First-principles data

InCo3Sc2 (P63/mmc)
functional: PBEsol+DMFT
electronic specific heat coefficient Cel/T: 41.292 mJ/(mol K²)

Pd2WSe6 (C2/m)
functional: PBEsol+DMFT
electronic specific heat coefficient Cel/T: 14.769 mJ/(mol K²)

Al2IrMn2B2 (Cmmm)
functional: PBEsol+DMFT
electronic specific heat coefficient Cel/T: 26.901 mJ/(mol K²)

Y3Ru2Au (P4/mmm), -1.5% uniaxial strain along [100]
functional: PBEsol+DMFT
electronic specific heat coefficient Cel/T: 7.836 mJ/(mol K²)

quaternary Heusler GaCoFeCr (F-43m)
functional: PBEsol+DMFT
electronic specific heat coefficient Cel/T: 80.08 mJ/(mol K²)

MoBaSe3 (P63/mmc)
functional: PBEsol+DMFT
electronic specific heat coefficient Cel/T: 56.70 mJ/(mol K²)

Pt2Co3 (P-3m1)
functional: PBEsol+DMFT
electronic specific heat coefficient Cel/T: 88.40 mJ/(mol K²)

TiZr2WN2 (Amm2)
functional: PBEsol+DMFT
electronic specific heat coefficient Cel/T: 8.838 mJ/(mol K²)

V2Nb4C3, (10-10)-oriented film, ~9 Å thick ({11-20} of the parent hexagonal lattice), outermost Nb replaced by Hf
functional: PBEsol+DMFT
electronic specific heat coefficient Cel/T: 17.064 mJ/(mol K²)

Mn2P (I4/mcm)
functional: PBEsol+DMFT
electronic specific heat coefficient Cel/T: 15.213 mJ/(mol K²)
experiment: Mn2P (P-62m): Sommerfeld coefficient = 23.7 mJ/(mol K²) (by adiabatic calorimetry)

SrTi2Pt2 (I4/mmm)
functional: PBEsol+DMFT
electronic specific heat coefficient Cel/T: 8.645 mJ/(mol K²)

Co2MoW3 (Fmm2)
functional: PBEsol+DMFT
remark: doubtful: differences from other cells or methods may come from unequal k-meshes, smearings or other settings
electronic specific heat coefficient Cel/T: 14.646 mJ/(mol K²)

AlFe5Si4 (P4/mmm)
functional: PBEsol+DMFT
electronic specific heat coefficient Cel/T: 8.08 mJ/(mol K²)

(11-20) Ni7Co2 surface (P-31m), 4.2 Å thick layer
functional: PBEsol+DMFT
electronic specific heat coefficient Cel/T: 315.90 mJ/(mol K²)

CsCoS2 (Immm), -2.25% biaxial strain in the (100) plane
functional: PBEsol+DMFT
electronic specific heat coefficient Cel/T: 18.560 mJ/(mol K²)

GeMoSe3Te (Pm)
functional: PBEsol+DMFT
electronic specific heat coefficient Cel/T: 9.198 mJ/(mol K²)